Computed values

orthorhombic CaGeO₃ perovskite by rev-vdW-DF2 → G_iso 104 GPa, Young's modulus (isotropic average) 261 GPa, aggregate Poisson's ratio 0.253, C11 298 GPa, C12 110 GPa, C13 105 GPa; vs lab value: shear modulus = 109 GPa (perovskite, isotropic aggregate)
cubanite (CuFe2S3) (space group Pnma) by rev-vdW-DF2 → G_iso 21.4 GPa, Young's modulus (isotropic average) 58.1 GPa, aggregate Poisson's ratio 0.355, C11 111 GPa, C12 53.0 GPa, C13 46.6 GPa
CaB6 (space group Pm-3m) by LAK → G_iso 92.2 GPa, Young's modulus (isotropic average) 231 GPa, aggregate Poisson's ratio 0.252, C11 459 GPa, C12 3.4 GPa, C13 3.4 GPa; vs lab value: Young's modulus = 451.11 GPa (293 K)
pseudobrookite-type MgTi₂O₅ by r²SCAN → G_iso 79.9 GPa, Young's modulus (isotropic average) 209 GPa, C13 113 GPa, C33 271 GPa, C44 82.9 GPa, C66 56.0 GPa; vs lab value: Young's modulus = 250 GPa (298 K)
lillianite (Pb₃Bi₂S₆) by r²SCAN → G_iso 18.2 GPa, Young's modulus (isotropic average) 48.4 GPa, aggregate Poisson's ratio 0.331, C11 90.4 GPa, C12 34.4 GPa, C13 26.3 GPa
orthorhombic KCN (space group Pmmn, No. 59) by revPBE+D3 → G_iso 5.41 GPa, Young's modulus (isotropic average) 14.5 GPa, aggregate Poisson's ratio 0.338
ZnSO4·7H2O (space group P212121) by revPBE+D3 → G_iso 11.6 GPa, Young's modulus (isotropic average) 30.5 GPa, aggregate Poisson's ratio 0.310, C11 39.1 GPa, C12 21.4 GPa, C13 20.9 GPa
MgAl₂O₄ spinel by BEEF-vdW → G_iso 99.1 GPa, Young's modulus (isotropic average) 251 GPa, aggregate Poisson's ratio 0.267, C11 255 GPa, C12 142 GPa, C13 142 GPa; vs lab value: shear modulus = 108 GPa, Young's modulus = 250 GPa (ceramic), Poisson's ratio = 0.28 (300 K, isotropic, derived from measured elastic moduli), C11 = 282 GPa (single crystal), C12 = 153.7 GPa (spinel, single crystal)
PbBrF (space group P4/nmm, No. 129) by optB86b-vdW → G_iso 18.6 GPa, Young's modulus (isotropic average) 49.2 GPa, aggregate Poisson's ratio 0.323, C11 77.5 GPa, C12 41.8 GPa, C13 37.8 GPa
dolomite CaMg(CO₃)₂ (space group R3̄, No. 148) by LAK → G_iso 49.3 GPa, Young's modulus (isotropic average) 128 GPa, aggregate Poisson's ratio 0.296, C11 220 GPa, C12 74.8 GPa, C13 66.5 GPa; vs lab value: shear modulus = 45 GPa (dolomite), Young's modulus = 116.6 GPa (dolomite), Poisson's ratio = 0.293 (295 K, Voigt-Reuss-Hill average of measured elastic constants), C11 = 205 GPa (dolomite), C12 = 68.5 GPa (Brillouin scattering), C13 = 57.4 GPa (dolomite, 298 K)
orthorhombic GdFeO₃ by rev-vdW-DF2 → G_iso 71.8 GPa, Young's modulus (isotropic average) 189 GPa, aggregate Poisson's ratio 0.319, C11 262 GPa, C12 142 GPa, C13 133 GPa
V (space group Im-3m) by LAK → G_iso 61.0 GPa, Young's modulus (isotropic average) 159 GPa, aggregate Poisson's ratio 0.303, C11 215 GPa, C12 94.5 GPa, C13 94.5 GPa; vs lab value: shear modulus = 46.7 GPa (A2), Young's modulus = 127.6 GPa (isotropic), Poisson's ratio = 0.36 (commercial-purity metal), C11 = 228 GPa (cubic, single crystal, 293 K), C12 = 119 GPa (cubic, single crystal, 293 K)
Cs₂CuCl₄ (space group Pnma, No. 62) by r2SCANh → G_iso 4.54 GPa, Young's modulus (isotropic average) 12.3 GPa, aggregate Poisson's ratio 0.352, C11 23.2 GPa, C12 6.9 GPa, C13 11.0 GPa
B1 ZrN by vdW-DF-cx → G_iso 157 GPa, Young's modulus (isotropic average) 395 GPa, aggregate Poisson's ratio 0.254, C11 583 GPa, C12 110 GPa, C13 110 GPa; vs lab value: shear modulus = 157 GPa (cubic rocksalt), Young's modulus = 510 GPa (fcc), Poisson's ratio = 0.25, C11 = 471 GPa (rock salt), C12 = 88 GPa (rock salt)
AlB2-type VB2 (space group P6/mmm) by r2SCAN+rVV10 → G_iso 259 GPa, Young's modulus (isotropic average) 604 GPa, aggregate Poisson's ratio 0.164, C11 725 GPa, C12 124 GPa, C13 127 GPa; vs lab value: Young's modulus = 510 GPa
xenotime HoPO₄ by RPBE → G_iso 58.1 GPa, Young's modulus (isotropic average) 150 GPa, aggregate Poisson's ratio 0.293, C11 211 GPa, C12 23.7 GPa, C13 86.1 GPa; vs lab value: Young's modulus = 170 GPa (polycrystal, 98% dense), Poisson's ratio = 0.299 (polycrystal, 98% dense)
B1 SrTe by r²SCAN → G_iso 22.5 GPa, Young's modulus (isotropic average) 55.6 GPa, aggregate Poisson's ratio 0.236, C11 82.6 GPa, C12 11.2 GPa, C13 11.2 GPa
rocksalt AgBr (space group Fm3̄m, No. 225) by revPBE+D3 → G_iso 10.3 GPa, Young's modulus (isotropic average) 28.9 GPa, aggregate Poisson's ratio 0.398, C11 78.4 GPa, C12 31.2 GPa, C13 31.2 GPa; vs lab value: shear modulus = 9 GPa (rocksalt), Young's modulus = 25.3 GPa, Poisson's ratio = 0.399, C11 = 56 GPa (single crystal, 298 K), C12 = 32.7 GPa (NaCl type, single crystal, 300 K, adiabatic)